| formula | space group | case | theory | remark | V/N [Å³ per atom] | experiment |
|---|---|---|---|---|---|---|
| TaAcO₄ | Cmc2₁ | - | HSE06 | - | 14.2 | - |
| Al₅Cu₃NiCo | P4mm | - | GGA-PBEsol | - | 12.3 | - |
| PoCl | C2/m | +2.25% biaxial strain in the (001) plane | r2SCAN+D3(BJ) | - | 31.9 | - |
| MgBa₃Te₄ | Pm3̄m | - | LDA | - | 37.9 | - |
| Pt₂Mg₉Ca | I4₁/amd | - | r²SCAN | - | 21.4 | - |
| RbCsAg3AuSb2 | Cm | - | HISS+SOC | - | 38.8 | - |
| TaEu₂N₃ | Cmc2₁ | - | r²SCAN | - | 17.8 | - |
| Zn₄CsP₂As | P4/mmm | - | GGA-PBEsol | - | 21.4 | - |
| YIn2CrS6 | R3 | - | r²SCAN | - | 21.7 | - |
| Ga₂In₂S₃Te | Pm | - | PET-OMat-S (machine-learned potential) | doubtful: it relaxed to a cell whose proportions differ from the given one's by over 8% | 27.5 | - |
| Al₄NP₂Sb | P4̄m2 | +1.6% biaxial strain in the (110) plane | AM05 | - | 19.3 | - |
| RuRhPtAl3 | Amm2 | -3% biaxial strain in the (001) plane | HSE12 | - | 12.8 | - |
| C22H18CuLu2N2O18 | P-1 | - | r2SCAN+rVV10 | - | 9.9 | - |
| GaMg₂SbN₄ | Pmn2₁ | - | r²SCAN | - | 12.8 | - |
| orthorhombic samarium cobaltite | - | - | r2SCAN+U | - | 10.6 | volume 10.59 Å³/atom (diffraction) |
| Ir₂FeCr | Pmmm | - | r²SCAN | - | 13.4 | - |
| ZnPt₃SrB | P6/mmm | - | r²SCAN | - | 16.4 | - |
| HgCs₄P₂S₈ | P1̄ | - | r2SCAN+rVV10 | - | 30.5 | - |
| Hf₃Zr₃Ge₂Si | P6̄2m | - | HSE06 | - | 19.6 | - |
| Si₃Ge₂Sn | P3m1 | - | LDA | - | 22.8 | - |
| Rh₃MgLa₂Si₄ | P4̄m2 | - | r²SCAN | - | 18.4 | - |
| WCuBa₂O₆ | C2/m | - | r²SCAN | - | 13.9 | WCuBa2O6 (I4/m): volume 13.37 Å³/atom (diffraction) |
| In₂AuBa₈ | C2/m | - | r²SCAN | - | 44.9 | - |
| In₄AuPd₃Ba₂ | P4̄m2 | - | r²SCAN | - | 25.2 | - |